With DFT-r2SCAN, we obtain for HfZrAgAu [No. 99] a plasma frequency of 4.23 eV, an RMS Fermi velocity of 5.11 ×10⁵ m/s, a resistivity–mean free path product (ρλ) of 14.7 ×10⁻¹⁶ Ω m², a plasma frequency along the direction where it is lowest of 3.86 eV, a max. plasma freq. of 4.41 eV and a ρ<sub>0λ</sub> along the best axis of 13.4 ×10⁻¹⁶ Ω m².
With DFT-r2SCAN, we obtain for Ti<sub>6</sub>NbRh<sub>5</sub> [No. 71] a plasma frequency of 3.67 eV, an RMS Fermi velocity of 3.61 ×10⁵ m/s, a resistivity–mean free path product (ρλ) of 14.0 ×10⁻¹⁶ Ω m², a plasma frequency along the direction where it is lowest of 2.92 eV, a max. plasma freq. of 4.61 eV and a ρ<sub>0λ</sub> along the best axis of 8.84 ×10⁻¹⁶ Ω m².
With DFT-r2SCAN, we obtain for La6NiGa2 [P-62m] a plasma frequency of 2.53 eV, an RMS Fermi velocity of 2.83 ×10⁵ m/s, a resistivity–mean free path product (ρλ) of 23.0 ×10⁻¹⁶ Ω m², a plasma frequency along the direction where it is lowest of 1.96 eV, a max. plasma freq. of 3.39 eV and a ρ<sub>0λ</sub> along the best axis of 13.2 ×10⁻¹⁶ Ω m².
Calculations on La<sub>2</sub>Ir<sub>4</sub>AuSb<sub>3</sub> [No. 115] with DFT-r2SCAN yield a plasma frequency of 2.98 eV, an RMS Fermi velocity of 4.86 ×10⁵ m/s, a resistivity–mean free path product (ρλ) of 28.3 ×10⁻¹⁶ Ω m², a plasma frequency along the direction where it is lowest of 2.05 eV, a max. plasma freq. of 3.35 eV and a ρ<sub>0λ</sub> along the best axis of 22.0 ×10⁻¹⁶ Ω m².
Calculations on Sc<sub>3</sub>Mg<sub>2</sub>Co [No. 65] with DFT-r2SCAN yield a plasma frequency of 2.85 eV, an RMS Fermi velocity of 2.55 ×10⁵ m/s, a resistivity–mean free path product (ρλ) of 17.1 ×10⁻¹⁶ Ω m², a plasma frequency along the direction where it is lowest of 2.61 eV, a max. plasma freq. of 3.26 eV and a ρ<sub>0λ</sub> along the best axis of 13.1 ×10⁻¹⁶ Ω m².
Calculations on ordered Ba<sub>0.6</sub>Ca<sub>0.4</sub> [No. 63] with DFT-r2SCAN yield a plasma frequency of 1.06 eV, an RMS Fermi velocity of 2.19 ×10⁵ m/s, a resistivity–mean free path product (ρλ) of 110 ×10⁻¹⁶ Ω m², a plasma frequency along the direction where it is lowest of 0.64 eV, a max. plasma freq. of 1.59 eV and a ρ<sub>0λ</sub> along the best axis of 52.7 ×10⁻¹⁶ Ω m².
Calculations on Ca<sub>2</sub>Au<sub>17</sub> [No. 166] with DFT-r2SCAN yield a plasma frequency of 4.52 eV, an RMS Fermi velocity of 8.03 ×10⁵ m/s, a resistivity–mean free path product (ρλ) of 20.7 ×10⁻¹⁶ Ω m², a plasma frequency along the direction where it is lowest of 3.73 eV, a max. plasma freq. of 5.77 eV and a ρ<sub>0λ</sub> along the best axis of 14.1 ×10⁻¹⁶ Ω m².
With DFT-r2SCAN, we obtain for ordered Hf<sub>0.5</sub>Ti<sub>0.5</sub>Nb<sub>3</sub> [No. 65] a plasma frequency of 6.26 eV, an RMS Fermi velocity of 4.28 ×10⁵ m/s, a resistivity–mean free path product (ρλ) of 5.86 ×10⁻¹⁶ Ω m², a plasma frequency along the direction where it is lowest of 5.60 eV, a max. plasma freq. of 7.16 eV and a ρ<sub>0λ</sub> along the best axis of 4.41 ×10⁻¹⁶ Ω m².
With DFT-r2SCAN, we obtain for BaMg<sub>10</sub>Zn<sub>2</sub> [No. 69] a plasma frequency of 4.10 eV, an RMS Fermi velocity of 6.21 ×10⁵ m/s, a resistivity–mean free path product (ρλ) of 20.1 ×10⁻¹⁶ Ω m², a plasma frequency along the direction where it is lowest of 3.39 eV, a max. plasma freq. of 4.99 eV and a ρ<sub>0λ</sub> along the best axis of 15.0 ×10⁻¹⁶ Ω m².
Calculations on SrAu<sub>2</sub>In<sub>2</sub> [No. 62] with DFT-r2SCAN yield a plasma frequency of 3.85 eV, an RMS Fermi velocity of 5.80 ×10⁵ m/s, a resistivity–mean free path product (ρλ) of 20.6 ×10⁻¹⁶ Ω m², a plasma frequency along the direction where it is lowest of 3.32 eV, a max. plasma freq. of 4.59 eV and a ρ<sub>0λ</sub> along the best axis of 14.4 ×10⁻¹⁶ Ω m².
Calculations on Ti4Ga3 [P63/m] with DFT-r2SCAN yield a plasma frequency of 1.83 eV, an RMS Fermi velocity of 1.83 ×10⁵ m/s, a resistivity–mean free path product (ρλ) of 30.2 ×10⁻¹⁶ Ω m², a plasma frequency along the direction where it is lowest of 1.58 eV, a max. plasma freq. of 2.23 eV and a ρ<sub>0λ</sub> along the best axis of 21.3 ×10⁻¹⁶ Ω m².
With DFT-r2SCAN, we obtain for Sc<sub>2</sub>HfSe<sub>4</sub> [No. 65] a plasma frequency of 3.96 eV, an RMS Fermi velocity of 5.33 ×10⁵ m/s, a resistivity–mean free path product (ρλ) of 17.7 ×10⁻¹⁶ Ω m², a plasma frequency along the direction where it is lowest of 3.58 eV, a max. plasma freq. of 4.45 eV and a ρ<sub>0λ</sub> along the best axis of 14.5 ×10⁻¹⁶ Ω m².
With DFT-r2SCAN, we obtain for La<sub>7</sub>Bi [No. 225] a plasma frequency of 2.95 eV, an RMS Fermi velocity of 3.73 ×10⁵ m/s and a resistivity–mean free path product (ρλ) of 22.6 ×10⁻¹⁶ Ω m².
Calculations on NaSnS<sub>2</sub> [No. 166] with DFT-r2SCAN yield a plasma frequency of 3.06 eV, an RMS Fermi velocity of 3.66 ×10⁵ m/s, a resistivity–mean free path product (ρλ) of 20.7 ×10⁻¹⁶ Ω m², a plasma frequency along the direction where it is lowest of 2.03 eV, a max. plasma freq. of 3.46 eV and a ρ<sub>0λ</sub> along the best axis of 16.6 ×10⁻¹⁶ Ω m².
With r2SCAN+rVV10, we obtain for In<sub>4</sub>Sn<sub>3</sub>Bi<sub>2</sub> [No. 12] a plasma frequency of 5.61 eV, an RMS Fermi velocity of 8.44 ×10⁵ m/s, a resistivity–mean free path product (ρλ) of 14.3 ×10⁻¹⁶ Ω m², a plasma frequency along the direction where it is lowest of 5.06 eV, a max. plasma freq. of 6.07 eV and a ρ<sub>0λ</sub> along the best axis of 12.7 ×10⁻¹⁶ Ω m².
With DFT-r2SCAN, we obtain for Pu<sub>3</sub>Au<sub>4</sub>Al<sub>2</sub> [No. 12] a plasma frequency of 1.81 eV, an RMS Fermi velocity of 1.84 ×10⁵ m/s, a resistivity–mean free path product (ρλ) of 31.5 ×10⁻¹⁶ Ω m², a plasma frequency along the direction where it is lowest of 1.39 eV, a max. plasma freq. of 2.28 eV and a ρ<sub>0λ</sub> along the best axis of 21.7 ×10⁻¹⁶ Ω m².
With DFT-r2SCAN, we obtain for RhCuSn4 [I4/mcm] a plasma frequency of 2.87 eV, an RMS Fermi velocity of 5.04 ×10⁵ m/s, a resistivity–mean free path product (ρλ) of 32.7 ×10⁻¹⁶ Ω m², a plasma frequency along the direction where it is lowest of 2.60 eV, a max. plasma freq. of 3.34 eV and a ρ<sub>0λ</sub> along the best axis of 25.2 ×10⁻¹⁶ Ω m².
Calculations on Ag<sub>5</sub>Zn<sub>2</sub>Sn [No. 71] with DFT-r2SCAN yield a plasma frequency of 7.27 eV, an RMS Fermi velocity of 11.3 ×10⁵ m/s, a resistivity–mean free path product (ρλ) of 11.0 ×10⁻¹⁶ Ω m², a plasma frequency along the direction where it is lowest of 6.74 eV, a max. plasma freq. of 7.78 eV and a ρ<sub>0λ</sub> along the best axis of 9.60 ×10⁻¹⁶ Ω m².
With r2SCAN+rVV10, we obtain for NiMnFeS<sub>3</sub> [No. 11] a plasma frequency of 0.31 eV, an RMS Fermi velocity of 0.93 ×10⁵ m/s, a resistivity–mean free path product (ρλ) of 551 ×10⁻¹⁶ Ω m², a plasma frequency along the direction where it is lowest of 0.20 eV, a max. plasma freq. of 0.45 eV and a ρ<sub>0λ</sub> along the best axis of 300 ×10⁻¹⁶ Ω m².
With DFT-r2SCAN, we obtain for Ti<sub>4</sub>MoCo<sub>3</sub> [No. 123] a plasma frequency of 4.12 eV, an RMS Fermi velocity of 3.73 ×10⁵ m/s, a resistivity–mean free path product (ρλ) of 11.6 ×10⁻¹⁶ Ω m², a plasma frequency along the direction where it is lowest of 3.37 eV, a max. plasma freq. of 4.45 eV and a ρ<sub>0λ</sub> along the best axis of 9.91 ×10⁻¹⁶ Ω m².
Calculations on V<sub>4</sub>MoMn<sub>3</sub> [No. 123] with DFT-r2SCAN yield a plasma frequency of 3.32 eV, an RMS Fermi velocity of 3.79 ×10⁵ m/s, a resistivity–mean free path product (ρλ) of 18.8 ×10⁻¹⁶ Ω m², a plasma frequency along the direction where it is lowest of 0.60 eV, a max. plasma freq. of 4.04 eV and a ρ<sub>0λ</sub> along the best axis of 12.8 ×10⁻¹⁶ Ω m².
With DFT-r2SCAN, we obtain for MoPd<sub>6</sub>Cu [No. 123] a plasma frequency of 3.30 eV, an RMS Fermi velocity of 3.37 ×10⁵ m/s, a resistivity–mean free path product (ρλ) of 17.5 ×10⁻¹⁶ Ω m², a plasma frequency along the direction where it is lowest of 3.02 eV, a max. plasma freq. of 3.43 eV and a ρ<sub>0λ</sub> along the best axis of 17.0 ×10⁻¹⁶ Ω m².
Calculations on Ag<sub>2</sub>ZrTi<sub>2</sub>S<sub>6</sub> [No. 162] with DFT-r2SCAN yield a plasma frequency of 1.89 eV, an RMS Fermi velocity of 2.43 ×10⁵ m/s, a resistivity–mean free path product (ρλ) of 36.9 ×10⁻¹⁶ Ω m², a plasma frequency along the direction where it is lowest of 0.35 eV, a max. plasma freq. of 2.30 eV and a ρ<sub>0λ</sub> along the best axis of 24.9 ×10⁻¹⁶ Ω m².
Calculations on V<sub>4</sub>MoRu<sub>3</sub> [No. 47] with DFT-r2SCAN yield a plasma frequency of 4.77 eV, an RMS Fermi velocity of 3.60 ×10⁵ m/s, a resistivity–mean free path product (ρλ) of 8.84 ×10⁻¹⁶ Ω m², a plasma frequency along the direction where it is lowest of 4.07 eV, a max. plasma freq. of 5.13 eV and a ρ<sub>0λ</sub> along the best axis of 7.66 ×10⁻¹⁶ Ω m².
Calculations on Nb<sub>5</sub>Au<sub>4</sub>Si<sub>4</sub> [No. 87] with DFT-r2SCAN yield a plasma frequency of 2.68 eV, an RMS Fermi velocity of 3.32 ×10⁵ m/s, a resistivity–mean free path product (ρλ) of 24.9 ×10⁻¹⁶ Ω m², a plasma frequency along the direction where it is lowest of 2.44 eV, a max. plasma freq. of 3.10 eV and a ρ<sub>0λ</sub> along the best axis of 19.1 ×10⁻¹⁶ Ω m².
With DFT-r2SCAN, we obtain for Sc<sub>6</sub>Ir<sub>2</sub>O [No. 14] a plasma frequency of 1.71 eV, an RMS Fermi velocity of 1.71 ×10⁵ m/s, a resistivity–mean free path product (ρλ) of 30.7 ×10⁻¹⁶ Ω m², a plasma frequency along the direction where it is lowest of 1.53 eV, a max. plasma freq. of 1.83 eV and a ρ<sub>0λ</sub> along the best axis of 27.1 ×10⁻¹⁶ Ω m².
With DFT-r2SCAN, we obtain for Ti<sub>3</sub>MoIr<sub>2</sub> [No. 65] a plasma frequency of 3.43 eV, an RMS Fermi velocity of 4.33 ×10⁵ m/s, a resistivity–mean free path product (ρλ) of 19.9 ×10⁻¹⁶ Ω m², a plasma frequency along the direction where it is lowest of 3.00 eV, a max. plasma freq. of 3.84 eV and a ρ<sub>0λ</sub> along the best axis of 15.0 ×10⁻¹⁶ Ω m².
With r2SCAN+rVV10, we obtain for 1T-TiSe<sub>2</sub> a plasma frequency of 1.64 eV, an RMS Fermi velocity of 3.64 ×10⁵ m/s, a resistivity–mean free path product (ρλ) of 76.4 ×10⁻¹⁶ Ω m², a plasma frequency along the direction where it is lowest of 0.62 eV, a max. plasma freq. of 1.96 eV and a ρ<sub>0λ</sub> along the best axis of 56.2 ×10⁻¹⁶ Ω m². Experiment gives it a plasma energy of 0.992 eV (single crystal, in the basal plane, 300 K, Drude-Lorentz fit to infrared reflectance).
With DFT-r2SCAN, we obtain for Hf<sub>6</sub>MnCo<sub>5</sub> [No. 65] a plasma frequency of 3.33 eV, an RMS Fermi velocity of 3.73 ×10⁵ m/s, a resistivity–mean free path product (ρλ) of 18.2 ×10⁻¹⁶ Ω m², a plasma frequency along the direction where it is lowest of 3.22 eV, a max. plasma freq. of 3.52 eV and a ρ<sub>0λ</sub> along the best axis of 16.7 ×10⁻¹⁶ Ω m².
Calculations on Mg<sub>2</sub>Pt<sub>3</sub>Sb [No. 166] with DFT-r2SCAN yield a plasma frequency of 5.58 eV, an RMS Fermi velocity of 7.92 ×10⁵ m/s, a resistivity–mean free path product (ρλ) of 13.8 ×10⁻¹⁶ Ω m², a plasma frequency along the direction where it is lowest of 3.72 eV, a max. plasma freq. of 8.10 eV and a ρ<sub>0λ</sub> along the best axis of 7.15 ×10⁻¹⁶ Ω m².
With DFT-r2SCAN, we obtain for CrIrGa<sub>2</sub> [No. 225] a plasma frequency of 4.22 eV, an RMS Fermi velocity of 4.79 ×10⁵ m/s, a resistivity–mean free path product (ρλ) of 17.2 ×10⁻¹⁶ Ω m² and a degree of transport spin polarisation of 18 %.
Calculations on Mg<sub>2</sub>Rh<sub>3</sub>In<sub>3</sub> [No. 71] with DFT-r2SCAN yield a plasma frequency of 4.46 eV, an RMS Fermi velocity of 6.37 ×10⁵ m/s, a resistivity–mean free path product (ρλ) of 16.7 ×10⁻¹⁶ Ω m², a plasma frequency along the direction where it is lowest of 3.29 eV, a max. plasma freq. of 5.85 eV and a ρ<sub>0λ</sub> along the best axis of 9.59 ×10⁻¹⁶ Ω m².